Values from experiment

composition, source, conventional cell volume [Å³]
"Er2Pd2Pb (P4/mbm, Z = 2, diffraction)", measured, 215.2
"BaTaS3 (P63/mmc, Z = 2, X-ray diffraction)", measured, 233.1
"YTiGe (I4/mmm, 12 atoms per cell, diffraction)", measured, 250.1
"LaAlO3 (E2_1 (perovskite type), Pm-3m, Z = 1)", measured, 54.44
"SrSi2 (SrSi2 type, cubic, P4132, 12 atoms per cell)", measured, 279.1
"ZnCu2GeSe4 (I-42m, Z = 2, 295 K, X-ray powder diffraction)", measured, 347.9
"MgIn2O4 (H1_1 (spinel type), Fd-3m, Z = 8, diffraction)", measured, 688.5
"BaHgO2 (R-3m, hexagonal axes, Z = 3, powder, diffraction)", measured, 281.6
"MgTa2O6 (P42/mnm, Z = 2, polycrystal, X-ray diffraction)", measured, 205.2
"Y3Al5O12 (garnet, Ia-3d, Z = 8)", measured, 1729
"TaGe2 (C40, P6222, Z = 3)", measured, 142.3
"CoNiSn (Ni2In type, P63/mmc, 6 atoms per cell)", measured, 75.63
"TlCuZrSe3 (Cmcm, 24 atoms per cell, single crystal, single-crystal X-ray diffraction)", measured, 561.5
"NbF4 (I4/mmm, Z = 2, powder X-ray diffraction)", measured, 135.9
"TlAlF4 (tI24, I4/mcm, 24 atoms per cell, 473 K)", measured, 338.6
"Co3S4 (spinel, Fd-3m, Z = 8)", measured, 832.2
"SrTeO4 (Pbcn, Z = 4, 295 K, diffraction)", measured, 369.6
"SiO2 (high cristobalite (cubic), Fd-3m, Z = 8, high-temperature form, called alpha in source)", measured, 362.5
"RbFe3H6Se2O14 (R-3m, hexagonal axes, 78 atoms per cell, 100 K, diffraction)", measured, 845.4
"NdPPd (P63/mmc, 6 atoms per cell, 293 K, diffraction)", measured, 117.2
"Zn2TiO4 (cubic, Fd-3m, 56 atoms per cell)", measured, 605.9
"PrCu3(RuO3)4 (Im-3, Z = 2, 175 K, neutron powder diffraction)", measured, 414.7
"Fe9S8 (iron-pentlandite, Fm-3m, Z = 4)", measured, 1158
"LaB4 (ThB4 type, P4/mbm, Z = 4)", measured, 222.2
"Al6C3N2 (15R, R-3m, hexagonal axes, Z = 3)", measured, 365.7
"KN3 (I4/mcm, 16 atoms per cell, diffraction)", measured, 265.9
"VP (NiAs type, P63/mmc, 4 atoms per cell)", measured, 54.47
"Ni5P4 (Ni5P4 type, P63mc, Z = 4, in Ni-P-Sn sample annealed at 200 °C, XRD)", measured, 440.7
"ThAgPO (P4/nmm, Z = 2)", measured, 137.7
"MgGeO3 (hexagonal, R-3, hexagonal axes, Z = 6, single crystal)", measured, 290.8
"C5H10O3N2 (P212121, Z = 4, 295 K, diffraction)", measured, 693.7
"Gd3GaO6 (Cmc21, 40 atoms per cell, 293 K, diffraction)", measured, 556.1